Formula & Symmetry & experiment & Theory & Result \\
\hline
WZnO4 & P2/c & - & r2SCANh & elastic constant C33 309 GPa; elastic constant C44 68.8 GPa; elastic constant C66 26.2 GPa \\
WC-type NbN & - & NbN (hexagonal epsilon-NbN, P63/mmc): Poisson's ratio = 0.272 (ceramic, 300 K, ultrasonic interferometry), longitudinal speed of sound = 8.77 km/s (ceramic, 300 K, ultrasonic interferometry), transverse speed of sound = 4.91 km/s (ceramic, 300 K, ultrasonic interferometry); NbN (phase not stated): Debye temperature = 309 K & PBEsol & elastic constant C33 811.3 GPa; elastic constant C44 234.6 GPa; Poisson's ratio (Hill average) 0.224; longitudinal speed of sound in a polycrystal 8.787 km/s; transverse speed of sound in a polycrystal 5.238 km/s; elastic Debye temperature 784.9 K \\
β-K2SO4-type Tl2SeO4 & - & - & optB88-vdW & elastic constant C33 38.3 GPa; elastic constant C44 4.3 GPa; elastic constant C66 10.5 GPa \\
Mn2HfP2 & I4/mmm & - & PBEsol & elastic constant C33 358.2 GPa; elastic constant C44 112.4 GPa; Poisson's ratio (Hill average) 0.293; longitudinal speed of sound in a polycrystal 6.333 km/s; transverse speed of sound in a polycrystal 3.429 km/s; elastic Debye temperature 487.7 K \\
rock-salt CaTe & Fm-3m & - & HSE06+D3 & elastic constant C33 110 GPa; elastic constant C44 20.5 GPa; elastic constant C66 20.5 GPa \\
Ca3Fe2Si3O12 & Ia-3d & C44 = 85 GPa (andradite, garnet, single crystal, 298 K, 96 mol% andradite) & vdW-DF2 & elastic constant C33 236 GPa; elastic constant C44 70.4 GPa; elastic constant C66 70.4 GPa \\
spinel Fe2ZnO4 & - & C44 = 75.9 GPa (single crystal, 0 K, ultrasound velocity) & PBE & elastic constant C33 206 GPa; elastic constant C44 75.6 GPa; elastic constant C66 75.6 GPa \\
AuPtZn2Ba & I4mm & - & PBEsol & elastic constant C33 104.9 GPa; elastic constant C44 26.59 GPa; Drude plasma energy (mean over directions) 5.160 eV; Drude plasma energy (in the basal plane) 5.250 eV; Drude plasma energy (along c) 4.974 eV; resistivity times mean free path, ρλ (mean over directions) 13.86 10⁻¹⁶ Ω m² \\
Ba & Im-3m & C44 = 9.5 GPa (300 K, inelastic neutron scattering) & r2SCAN+D3 & elastic constant C33 13.2 GPa; elastic constant C44 9.3 GPa; elastic constant C66 9.3 GPa \\
CdLaHg4 & P4/mmm & - & PBEsol & elastic constant C33 94.56 GPa; elastic constant C44 14.98 GPa; Poisson's ratio (Hill average) 0.433 \\
chalcopyrite AlCuS2 & I-42d & - & HSEsol & elastic constant C33 124 GPa; elastic constant C44 51.3 GPa; elastic constant C66 50.6 GPa \\
BaRh6Si4 & P-6m2 & - & HSE06 & elastic constant C33 287.9 GPa; elastic constant C44 97.44 GPa; Poisson's ratio (Hill average) 0.308 \\